According to r²SCAN, tetragonal MgIn2Ga2 (space group #127) has a unit cell dimension a of 7.300 Å, a c lattice constant of 4.127 Å, a crystal density of 5.941 g cm⁻³, an average nearest-neighbor distance of 2.748 Å and a minimum distance between any two atoms of 2.557 Å. At the GGA-PBEsol level, tetragonal RuNi2Pt2Pd (space group #123) (+2% (001) biaxial strain) shows a unit cell dimension a of 2.744 Å, a c lattice constant of 10.63 Å, a crystal density of 14.83 g cm⁻³, an average nearest-neighbor distance of 2.609 Å, a shortest bond length from Ru to its first coordination sphere of 2.698 Å and a longest Ru bond length in the first coordination shell of 2.744 Å. According to r²SCAN, Ta3Pd2 (space group I4/mmm) (+2% biaxial strain in the (001) plane) has a unit cell dimension a of 3.350 Å, a c lattice constant of 15.13 Å, a crystal density of 14.78 g cm⁻³, an average nearest-neighbor distance of 2.767 Å, a shortest bond length from Ta to its first coordination sphere of 2.740 Å and a longest Ta bond length in the first coordination shell of 3.350 Å. At the GGA-PBEsol level, rocksalt zirconium nitride (space group #225) shows a unit cell dimension a of 4.554 Å, a crystal density of 7.400 g cm⁻³, an average nearest-neighbor distance of 2.277 Å and a mean interatomic distance between nitrogen and its 6 nearest neighbouring atoms of 2.277 Å. In experiments on ZrN (Fm-3m), a = 4.6 Å (fcc) and the density is 7.09 g/cm³ (fcc). At the HSE level, cadmium substituting for molybdenum (Cd_Mo) in scheelite-type barium molybdate (1 out of 4) shows a unit cell dimension a of 5.732 Å, a c lattice constant of 13.02 Å, an average bond length at the dopant site (4 nearest neighbors) of 2.152 Å and an atomic volume change ΔΩ/Ω_0 of 5.687 %. According to r²SCAN, WP2 (space group C2/m) (+1.5% uniaxial strain along [100]) has a unit cell dimension a of 8.610 Å, a lattice constant b of 3.186 Å, a c lattice constant of 7.468 Å, a crystal density of 9.170 g cm⁻³, an average nearest-neighbor distance of 2.398 Å and a shortest bond length from P to its first coordination sphere of 2.206 Å. As measured, WP2 (alpha, monoclinic OsGe2-type, C2/m) has a = 8.49, b = 3.162, c = 7.456 Å (single crystal, single-crystal X-ray diffraction, on the paper's own axes). As measured, unstrained WP2 (α, C2/m) has a density of 9.3 g/cm³. At the GGA-PBE level, cubic silicon tetraiodide (SiI4) (space group #205) shows a unit cell dimension a of 13.120 Å. Experimentally, SiI4 (Pa-3) has a = 12.01 Å (cubic). According to r²SCAN, Ti substituting for Hf (8-fold site) in Hf5Ir3 (space group P63/mcm) (1 in 20) has a unit cell dimension a of 7.934 Å, a c lattice constant of 5.465 Å, an average bond length at the dopant site (8 nearest neighbors) of 2.732 Å and an atomic volume change ΔΩ/Ω_0 of -0.943 %. At the r²SCAN level, hexagonal Y3InN2 (space group #194) shows a unit cell dimension a of 3.503 Å and a c lattice constant of 21.40 Å. At the r²SCAN level, zirconium substituting for niobium (Zr_Nb) in rhombohedral NbMo7 (space group #166) (1 out of 4) shows a unit cell dimension a of 8.969 Å, a c lattice constant of 11.00 Å, an average bond length at the dopant site (8 nearest neighbors) of 2.793 Å and an atomic volume change ΔΩ/Ω_0 of 0.527 %. At the r²SCAN level, strontium substituting for calcium (Sr_Ca) (11-fold site) in monoclinic Ca2AuGe2 (space group #12) (1 out of 12) shows a unit cell dimension a of 10.80 Å, a lattice constant b of 4.475 Å, a c lattice constant of 10.90 Å, an average bond length at the dopant site (11 nearest neighbors) of 3.260 Å and an atomic volume change ΔΩ/Ω_0 of 1.916 %. According to r²SCAN, monoclinic PdPt4 (space group #12) (uniaxial [010] strain of +0.5%) has a unit cell dimension a of 9.232 Å, a lattice constant b of 2.794 Å, a c lattice constant of 6.804 Å, a crystal density of 19.30 g cm⁻³, an average nearest-neighbor distance of 2.760 Å and a shortest bond length from Pd to its first coordination sphere of 2.768 Å.